Within r²SCAN, WTbB₄ (No. 55) is found to have a static dielectric constant of 36.

Within HSE06, GeS (germanium monosulfide) (No. 62) is found to have a calculated E_g^dir of 0.37 eV. In experiments on GeS (layered orthorhombic, Pnma), the smallest direct gap is 1.66 eV (nanostructure, 300 K, photoluminescence).

Within r²SCAN+rVV10, amorphous Se-Sb (28 at.% Sb, balance Se) (remark: a learned potential made the glass; this method failed its lab check; its conductivities tend to be low) is found to have a thermal conductivity (Allen-Feldman, 300 K) of 0.155 W m⁻¹ K⁻¹ and a thermal diffusivity at 300 K of 0.117 mm²/s.

Within HSE06, In₂Cs₃Br₉(10-10) (No. 194) (terminated by half a plane of Cs, with Br beneath, from the bulk band edges) is found to have a surface EA of 3.4 eV.

Within GAM, AuCsBr₂I (No. 139) (remark: doubtful) is found to have an average high-frequency dielectric constant of 6.338 and a direction-averaged n(0) of 2.518.

Sn₃CaTe₄ (No. 139) was studied in r²SCAN+rVV10, where its shear modulus of elasticity equals 27.5 GPa, its Young's modulus equals 68.6 GPa, its ν equals 0.25, its mass per unit volume equals 5.89 g/cc, its B equals 45.6 GPa and its universal anisotropic index equals 2.5.

Within r²SCAN, BeZn₂MgS₄ (No. 7) is found to have a cell volume per atom of 19 A^3/atom.

Ag₂Mg₂Ba (No. 139) was studied in r²SCAN, where its shortest Mg–Ag distance equals 2.77 angstrom and its shortest Ba–Ag distance equals 3.67 angstrom.

Within r²SCAN+rVV10, R-3c Zr3O(0001) on P4/nmm ThOTe(001) is found to have a shortest distance across the interface of 2.86 angstrom and an interfacial dipole of -0.286 eV.

Within Stillinger-Weber (force field), Cd6Te5Se (Cm) is found to have a cell volume per atom of 33 A^3/atom.

Hf3Rh4Ag (R-3m) was studied in r²SCAN, where its ρλ figure of merit along the worst transport axis equals 15.5 ×10⁻¹⁶ Ω m².

diamond-cubic Ge (Fd-3m) was studied in r²SCAN+rVV10, where its total magnetic moment per atom equals 0.0 Bohr magnetons per atom.

La₄GeTeS₂ (No. 10) was studied in r²SCAN+rVV10, where its volume-specific absorption cross-section σ_abs/V of a small sphere in H₂O (400–700 nm) equals 18 μm²/μm³ and its volume-specific absorption cross-section σ_abs/V of a small sphere in H₂O (700–1350 nm) equals 14 μm²/μm³.

AmBa₂K₃O₆ (No. 12) was studied in r²SCAN shifted to the HSE06 gap, where its refractive index at 589 nm nearly normal to the ab plane equals 1.87, its refractive index at 589 nm in a direction 4° from the a axis equals 1.95 and its refractive index along the b axis at 589 nm equals 1.95.

Zn₂Os₄HfGe (No. 123) was studied in HSE06, where its cell volume per atom equals 14 A^3/atom.

InTl₂Br₅ (No. 107) was studied in r²SCAN+rVV10 shifted to the HSE06 gap, where its n(E ⊥ c) at 589 nm equals 2.06 and its refractive index n_c at 589 nm equals 1.99.

ThPbRa₂O₆ (No. 148) was studied in r²SCAN shifted to the HSE06 gap, where its refractive index in the long-wavelength limit equals 2.06, its optical dielectric constant equals 4.25, its n(589 nm) equals 2.12, its birefringence Δn at long wavelengths equals 0.012, its birefringence at 589 nm equals 0.012 and its Abbe number V_d equals 26.

A Vac_S center in Cd₅Se₄S (No. 156) (1b site (1/3, 2/3, 0.02), under the growth conditions most favorable for the defect) was studied in r²SCAN+rVV10 with HSE06 band edges (remark: further charges may be stable), where its E_form (E_F at midgap) equals 1.06 eV.

PdMgLa (No. 189) was studied in r²SCAN, where its (s11 + s12) at T = 0 K equals 16.5 1/TPa, its compliance coefficient S13 (0 K) equals -9.95 1/TPa and its compliance coefficient S33 (0 K) equals 23.2 1/TPa.

Mo₄S₂Se₅Te (No. 156) was studied in r²SCAN, where its calculated ε(lowest unoccupied) − ε(highest occupied) equals 0.151 eV.

GaCuZr (No. 44) was studied in r²SCAN, where its occupation n_4d per Zr atom equals 3.1, its occupied Zr 4d band centre relative to E_F equals -1.96 eV, its occupation n_3d per Cu atom equals 9.6, its occupied Cu 3d band centre relative to E_F equals -3.40 eV, its occupation n_4s per Ga atom equals 1.2 and its occupied Ga 4s band centre relative to E_F equals -6.78 eV.

C₃₀H₂₄CoN₈O₁₀ (No. 2) was studied in r²SCAN+rVV10, where its occupation n_2p per N atom equals 3.1, its VBM-referenced center of mass of the occupied N 2p partial DOS equals -5.93 eV, its occupation n_1s per H atom equals 0.6 and its VBM-referenced center of mass of the occupied H 1s partial DOS equals -7.67 eV.

InRhTiMg (No. 216) was studied in LAK (remark: doubtful), where its directionally averaged hole effective mass (harmonic mean) equals 0.885 m0.

GeF₄ (germanium tetrafluoride) (No. 217) was studied in rVV10 (remark: doubtful: two programs disagree under rVV10), where its cell volume per atom equals 16 A^3/atom. When GeF4 (I-43m) is measured, the volume is 16.50 Å³/atom (diffraction).